DFT results

YPt$_3$P in P4mm, (001) in-plane biaxial strain of -2% | HSE06 hybrid DFT | lowest optical phonon frequency at Γ (imaginary shown as negative) 81.69 cm^-1
LaRhPoO6 in P312 | r2SCAN meta-GGA | lowest optical phonon frequency at Γ (imaginary shown as negative) 111.0 cm^-1
La$_2$Mn$_2$O$_3$Se$_2$ in I4/mmm | r2SCAN meta-GGA | lowest optical phonon frequency at Γ (imaginary shown as negative) 59.65 cm^-1
CaSiTeO$_6$ in P$\bar{6}$c2 | DFT (PBEsol) | lowest optical phonon frequency at Γ (imaginary shown as negative) 61.40 cm^-1 | relative permittivity ε$_r$ (electronic contribution, averaged over directions) 3.489 | isotropically averaged refractive index n(λ → ∞) 1.868 | n$_e$ − n$_o$ -0.179
LaHBrI in R3m, at 1.5 GPa | SevenNet-l3i5+D3(BJ) (machine-learned potential) | lowest optical phonon frequency at Γ (imaginary shown as negative) 74.10 cm^-1
Ag$_2$CdGeSe$_2$Te$_2$ in C2, under uniaxial strain of -1% in the [010] direction | DFT (PBEsol) | lowest optical phonon frequency at Γ (imaginary shown as negative) 27.66 cm^-1
HfTiVN3 in Imm2 | DFT (PBEsol) | lowest optical phonon frequency at Γ (imaginary shown as negative) 122.1 cm^-1
CrB-type YSi in Cmcm, (100) in-plane biaxial strain of +3% | DFT (PBEsol) | lowest optical phonon frequency at Γ (imaginary shown as negative) 146.4 cm^-1
BaAg$_2$GeSSe$_3$ in P1, under uniaxial strain of -1% in the [100] direction | DFT (PBEsol) | lowest optical phonon frequency at Γ (imaginary shown as negative) 30.03 cm^-1
AgAu$_2$TeSe$_3$I in Cm, under uniaxial strain of +1.5% in the [001] direction | r2SCAN meta-GGA | lowest optical phonon frequency at Γ (imaginary shown as negative) 20.25 cm^-1
TaNi$_5$ in P$\bar{6}$2m, under uniaxial strain of -1.5% in the [0001] direction | EAM (force field) | lowest optical phonon frequency at Γ (imaginary shown as negative) 137.4 cm^-1
chalcopyrite CdSnAs$_2$ | r2SCAN meta-GGA | lowest optical phonon frequency at Γ (imaginary shown as negative) 44.46 cm^-1 | lattice thermal conductivity (κ$_{xx}$ + κ$_{yy}$ + κ$_{zz}$)/3 at 300 K 9.132 W/m-K | lattice contribution to the thermal conductivity normal to the c axis at 300 K 9.099 W/m-K | lattice thermal conductivity parallel to c (300 K) 9.198 W/m-K | directionally averaged lattice thermal conductivity at 300 K without isotope scattering 9.289 W/m-K; vs expt.: thermal conductivity = 4 W/(m K) (chalcopyrite, 300 K), thermal conductivity = 4 W/(m K) (298 K)
RbScS2 in R-3m | DFT (PBEsol) | lowest optical phonon frequency at Γ (imaginary shown as negative) 87.92 cm^-1 | lattice thermal conductivity (κ$_{xx}$ + κ$_{yy}$ + κ$_{zz}$)/3 at 300 K 4.573 W/m-K | lattice contribution to the thermal conductivity normal to the c axis at 300 K 5.053 W/m-K | lattice thermal conductivity parallel to c (300 K) 3.613 W/m-K | directionally averaged lattice thermal conductivity at 300 K without isotope scattering 4.604 W/m-K
TlCdAsCl$_6$ in P312 | MACE-MPA-0 (machine-learned potential) | lowest optical phonon frequency at Γ (imaginary shown as negative) 16.58 cm^-1
Mo$_2$P$_3$ in P$\bar{6}$m2, (0001) in-plane biaxial strain of +1.5% | PET-MAD-S 1.6 (machine-learned potential) | lowest optical phonon frequency at Γ (imaginary shown as negative) 146.4 cm^-1
Bi$_2$O$_2$Se in I4/mmm | DFT (PBEsol) | lowest optical phonon frequency at Γ (imaginary shown as negative) 55.53 cm^-1
Sc$_3$PtIn$_2$ in P4/mmm | MACE-MPA-0 (machine-learned potential) | lowest optical phonon frequency at Γ (imaginary shown as negative) 59.71 cm^-1
Au$_3$Ag$_4$ in Immm, under uniaxial strain of +3.6% in the [010] direction | MACE-MPA-0 (machine-learned potential) | lowest optical phonon frequency at Γ (imaginary shown as negative) 27.41 cm^-1
Hf$_3$TiBi$_2$P$_2$ in P3m1 | DFT (PBEsol) | lowest optical phonon frequency at Γ (imaginary shown as negative) 69.90 cm^-1
CdTe, under uniaxial strain of +1% in the [001] direction | r2SCAN meta-GGA | lowest optical phonon frequency at Γ (imaginary shown as negative) 136.3 cm^-1 | lattice thermal conductivity (κ$_{xx}$ + κ$_{yy}$ + κ$_{zz}$)/3 at 300 K 6.929 W/m-K | lattice contribution to the thermal conductivity normal to the c axis at 300 K 6.883 W/m-K | lattice thermal conductivity parallel to c (300 K) 7.023 W/m-K | directionally averaged lattice thermal conductivity at 300 K without isotope scattering 7.088 W/m-K; vs expt.: unstrained CdTe (F-43m): thermal conductivity = 7.5 W/(m K) (300 K), thermal conductivity = 0.06 W/(cm K), or 6 W/(m K) (298 K, approximate value), thermal conductivity = 6.28 W/(m K)
In$_4$GaP$_4$Sb in R3m | SevenNet-l3i5 (machine-learned potential) | lowest optical phonon frequency at Γ (imaginary shown as negative) 31.49 cm^-1
W$_2$AlRh in Pmm2 | HSE06 hybrid DFT | lowest optical phonon frequency at Γ (imaginary shown as negative) -75.04 cm^-1
ZrTiAg in I4mm | rev-vdW-DF2 | lowest optical phonon frequency at Γ (imaginary shown as negative) 122.6 cm^-1
AuZn$_3$ in Pm$\bar{3}$m | HSE06 hybrid DFT | lowest optical phonon frequency at Γ (imaginary shown as negative) 81.09 cm^-1